## LiPdH in P4mm, no. 99
r2SCAN meta-GGA results
volume per atom: 10 Å3/atom

## SrIr<sub>2</sub> in Fd-3m, no. 227
PET-OMat-S (machine-learned potential) results
volume per atom: 19 Å3/atom

## Li<sub>2</sub>Ca<sub>2</sub>(CO<sub>3</sub>)<sub>3</sub> in Cm, no. 8
GGA-PBE results
volume per atom: 12 Å3/atom

## Ni3Ti-type ZrPd<sub>3</sub>
GGA-PBE results
volume per atom: 16 Å3/atom
experiment: volume 15.74 Å³/atom (diffraction)

## SnGeF<sub>4</sub> in P2<sub>1</sub>, no. 4
optB86b-vdW results
volume per atom: 17 Å3/atom

## NiCrAc<sub>2</sub>O<sub>6</sub> in I4/mmm, no. 139
r2SCAN+U results
volume per atom: 12 Å3/atom

## LiSrLuTe<sub>3</sub> in Cmcm, no. 63
r2SCAN+rVV10 results
volume per atom: 30 Å3/atom

## α-CsHF2 in I4/mcm
PET-MAD-S 1.6 (machine-learned potential) results
volume per atom: 18 Å3/atom

## sulvanite Cu3VS4 in P-43m
GGA-PBE results
volume per atom: 20 Å3/atom
experiment: volume 19.59 Å³/atom (diffraction)

## KNaThF6 in P-3
r2SCAN meta-GGA results
volume per atom: 14 Å3/atom
experiment: volume 15.10 Å³/atom (diffraction)

## antifluorite Li<sub>2</sub>Te in Fm-3m, no. 225, 1.5 GPa
PET-OMat-S (machine-learned potential) results
volume per atom: 22 Å3/atom
experiment: Li2Te (Fm-3m) at ambient pressure: volume 22.93 Å³/atom (diffraction)

## Li<sub>2</sub>HgSn in F-43m, no. 216
r2SCAN+rVV10 results
volume per atom: 19 Å3/atom

## antifluorite Li<sub>2</sub>Se, 6 GPa
PW91 results
volume per atom: 16 Å3/atom
experiment: Li2Se (Fm-3m) at ambient pressure: volume 18.05 Å³/atom (diffraction)

## A15 Mo<sub>3</sub>Os
r2SCAN meta-GGA results
volume per atom: 15 Å3/atom
experiment: volume 15.33 Å³/atom (diffraction)

## BN in F-43m, +1% biaxial strain in the (001) plane
PBEsol+D3(BJ) results
volume per atom: 6 Å3/atom
experiment: unstrained BN (F-43m): volume 5.91 Å³/atom (diffraction)

## GaAs
PET-OMAD-S (machine-learned potential) results
volume per atom: 23 Å3/atom
experiment: volume 22.59 Å³/atom (diffraction)

## C54-TiSi<sub>2</sub>
PET-OMat-S (machine-learned potential) results
volume per atom: 14 Å3/atom
experiment: volume 14.14 Å³/atom (diffraction)

## hcp Pt in P6<sub>3</sub>/mmc, no. 194, (0001) plane strained biaxially by +1.5%
GGA-PBE results
volume per atom: 16 Å3/atom
experiment: unstrained Pt (Fm-3m): volume 15.08 Å³/atom (diffraction)

## TiNbLi<sub>2</sub> in P4/mmm, no. 123
GGA-PBE results
volume per atom: 16 Å3/atom

## CdZrF<sub>6</sub> in Fm-3m, no. 225
r2SCAN meta-GGA results
volume per atom: 19 Å3/atom

## ZrIBr in P2<sub>1</sub>/m, no. 11
r2SCAN+rVV10 results
volume per atom: 29 Å3/atom

## W, (001) plane strained biaxially by -2%
spline MEAM (force field) results
volume per atom: 16 Å3/atom
experiment: unstrained W (Im-3m): volume 15.85 Å³/atom (diffraction)

## CoTeCl5F in P1
r2SCAN+U results
volume per atom: 26 Å3/atom

## zinc-blende BAs, (001) plane strained biaxially by +1.2%
PBE+D3 results
volume per atom: 14 Å3/atom
experiment: unstrained BAs (F-43m): volume 13.63 Å³/atom (diffraction)

## CsYCdTe<sub>3</sub> in Cmcm, no. 63
r2SCAN+rVV10 results
volume per atom: 37 Å3/atom

## La6Ge2I5Br2 in C2/m
r2SCAN+rVV10 results
volume per atom: 37 Å3/atom

## MgZnSSe in Pmm2, no. 25, (010) plane strained biaxially by +0.8%
GGA-PBE results
volume per atom: 24 Å3/atom

## half-Heusler TiNiGe in F-43m, no. 216
GGA-PBEsol results
volume per atom: 15 Å3/atom

## K<sub>3</sub>Ba<sub>3</sub>AsP<sub>2</sub> in P-62m, no. 189
r2SCAN meta-GGA results
volume per atom: 34 Å3/atom

## NaFeO<sub>2</sub> in C2/m, no. 12
CHGNet 0.3.0 (machine-learned potential) results
remark: doubtful
volume per atom: 11 Å3/atom
experiment: NaFeO2 (Pna21): volume 13.60 Å³/atom (diffraction)

## YNiMn<sub>2</sub>O<sub>6</sub> in Immm, no. 71
r2SCAN+U results
volume per atom: 10 Å3/atom

## YAuIn in P-62m, no. 189
GGA-PBE results
volume per atom: 23 Å3/atom
experiment: volume 22.24 Å³/atom (diffraction)